DFT results

[vdW-DF2] InGeTe2 (#166) (remark: without LO-TO splitting): maximum zone-center phonon frequency (no LO-TO splitting) = 118 1/cm
[DFT-r2SCAN] IrNi5V2 (#55): net magnetic moment μ = 0.00 μB/atom
[r²SCAN with HSE06 band edges] ordered Hg0.5Zn0.5S (#115), hydrogen interstitial: charge-state transition level (0/1+) referenced to the VBM = 1.53 eV, charge-state transition level (0/1+) under the CBM = 0.01 eV
[DFT-r2SCAN] N-terminated diamond (110)–HfSi2 interface: γ_int = 4.43 J/m²
[r²SCAN+U+rVV10] VNp2Cl8 (#12): fully spin-polarised energy range at the top of the valence band = 0.16 eV, CBM offset between the two spin channels = 0.77 eV
[DFT-r2SCAN] Ti6BSe2 (#189): bulk modulus B_0 = 152 GPa
[DFT (LDA)] ordered PbSe0.5Te0.5 (#25), uniaxial strain ε = +0.8% along [010] (remark: doubtful: the gap is so narrow that the bands may be crossed or inverted): computed lowest direct band-gap energy E_dir = 0.029 eV [measured: unstrained PbSe0.5Te0.5 (alloy, Fm-3m): band gap 0.3 eV (300 K, optical gap)]
[DFT-r2SCAN] tungsten trioxide (WO3) (#57): m*_DOS (electrons) = 1.0 m_0, conduction-band effective DOS at 300 K = 2.7e+19 cm⁻³, energy separation between the two lowest conduction bands = 0.14 eV, hole eff. mass = 1.6 m_0, density of states effective mass of holes = 4.7 m_0, valence band effective density of states N_v at 300 K = 2.6e+20 cm⁻³
[DFT-r2SCAN] La8RuIr2Pd (P2/m): La–Ru nearest-neighbor distance = 2.80 Å, La–Ir nearest-neighbor distance = 2.83 Å, La–Pd nearest-neighbor distance = 2.94 Å
[DFT-r2SCAN] TiFeRuGe (F-43m), neutral Fe vacancy, Fe-rich: formation energy before relaxation = 0.39 eV, change in net magnetic moment = 0.0 Bohr magnetons
[DFT-PBEsol] ordered ZrTe0.5Se0.5 (#26), m/n superlattice, m = 1, n = 1: density of electronic states g(E) within roughly 0.4 eV on either side of the Fermi level = 0.436 states/eV per atom
[DFT-r2SCAN] CaNbF6 (P-1): mean Bader charge on calcium atoms = 1.72 e, mean Bader charge on niobium atoms = 2.76 e, mean Bader charge on fluorine atoms = -0.75 e